* HfZrCu2 (P4mm, No. 99): PBEsol lowest zone-center optical phonon frequency (negative if imaginary) 125.7 cm^-1
* La2CePt3Sn3 (Amm2, No. 38): r2SCAN spin polarization of the current -2 %
* SbAsTe3 (C2/m, No. 12), mobile electrons: HSE06 + spin-orbit coupling maximum PF/τ at 300 K 11 ×10¹⁰ W/(m K² s), maximum PF/τ at 600 K 32 ×10¹⁰ W/(m K² s), maximum PF/τ at 900 K 51 ×10¹⁰ W/(m K² s)
* C9H10N2 (P21): r2SCAN+rVV10 energy separation between the two highest valence bands 0.13 eV
* GeNb2C2Sn (I-4m2, No. 119): PBEsol+DMFT long-time d-shell moment in the paramagnet (maximum over sites) 0.200 μ_B, largest instantaneous d-shell magnetic moment 1.710 μ_B, QP mass enhancement 1.115
* zinc selenite (ZnSeO3) (Pbca, No. 61): vdW-DF-cx V/N 13.3 Å³/atom [lab value: volume 13.40 Å³/atom (diffraction)]
* MgPb2HgTe4 (Pm, No. 6): PET-OMat-S (machine-learned potential) lowest zone-center optical phonon frequency (negative if imaginary) 17.69 cm^-1
* GeMoO4 (I4_1md, No. 109): r2SCAN+U magnetic moment per atom 0.33 μ_B/atom
* YGa2BO6 (C2/c), holes: r2SCAN + spin-orbit coupling maximum PF/τ at 300 K 11 ×10¹⁰ W/(m K² s), maximum PF/τ at 600 K 19 ×10¹⁰ W/(m K² s), maximum PF/τ at 900 K 21 ×10¹⁰ W/(m K² s)
* PuTeO5 (Pbcm, No. 57): r2SCAN+rVV10 E_above_hull 42 meV/atom, crystal binding energy relative to isolated atoms 5.01 eV per atom, ρ 7.21 g/cm^3, formation energy E_f calculated with spin–orbit coupling (SOC) -2.129 eV per atom
* aragonite CaCO3 (Pnma), Na on Ca's site: r2SCAN with HSE06 band edges (remark: further charges may be stable) 300 K emission peak width (FWHM) for capture of a CBM electron by the 0 charge state 0.75 eV
* ZrCu5 (F-43m): PBEsol bulk modulus B 160 GPa
* Ti4C3Sb (P6_3/mmc, No. 194), N substitutional on C (site 2 of 2), 16.7% N substitution: PBEsol density of electronic states g(E) within roughly 0.4 eV on either side of the Fermi level 0.464 states/eV per atom
* CaTi2O5 (P1, No. 1): HSE06 calculated VBM–CBM gap 3.32 eV
* Ba2Mg3H10 (C2/m): r2SCAN square root of the per-axis mean-square displacement (MSD) of Ba at 298 K 0.102 Å, square root of the per-axis mean-square displacement (MSD) of Mg at 298 K 0.101 Å, square root of the per-axis mean-square displacement (MSD) of H at 298 K 0.164 Å
* C17H13NO2 (P21): HSE06 calculated VBM–CBM gap 2.76 eV
* CAS2 (CaAl2Si2O8) (P-1, No. 2): r2SCAN C11 182 GPa, C12 58.6 GPa, C13 58.0 GPa, C22 212 GPa, C23 62.5 GPa, C33 132 GPa
* CoIr2Al3 (P4/mmm, No. 123): r2SCAN largest spin magnetic moment in an atom-centered sphere 0.74 μ_B
* K2TeCl6 (P21/c): r2SCAN+rVV10 and r2SCAN electron Fröhlich coupling constant 3.56, polaronic binding energy of a conduction electron 104 meV, polaronic electron mass 2.1 m_0, hole–LO-phonon Fröhlich coupling α_h 6.39, mean longitudinal optical phonon energy 28 meV
* Rb2TiF6 (P63mc): r2SCAN shear modulus of elasticity 12.1 GPa, E-modulus 31.1 GPa, Poisson's ratio σ 0.29, ρ 3.69 g/cm^3, bulk modulus 24.6 GPa, universal elastic anisotropy index 0.01 [lab value: Rb2TiF6 (P-3m1): density 3.6 g/cm³]
* SnGeSe4 (C2/m, No. 12), (100) in-plane biaxial strain of +0.75%: BEEF-vdW V/N 28.0 Å³/atom
* La6Al2GeS14 (P3), at 300 K: r2SCAN lattice thermal conductivity κ_L 1.6 W/m-K, κ_lat without phonon-isotope scattering 1.6 W/m-K, lattice thermal conductivity at a crystallite size of 100 nm 1.1 W/m-K, lattice component of thermal diffusivity 0.97 mm²/s, isochoric heat capacity Cv 1.59 MJ/(m³ K), heat-capacity-weighted anharmonic phonon linewidth as a percentage of frequency 2.8
* NaTl2PaS4 (P2/m): r2SCAN+rVV10 effective hole mass along a direction tilted 4° from the normal to the a–b plane 0.36 m_0, effective hole mass parallel to b 1.2 m_0, effective mass of holes at 4° to the a-axis 2.6 m_0
* In5P3As2 (C2/m, No. 12), Se substitutional on P (site 2 of 2), 1 out of 9: HSE06 density of electronic states g(E) within roughly 0.4 eV on either side of the Fermi level 0.357 states/eV per atom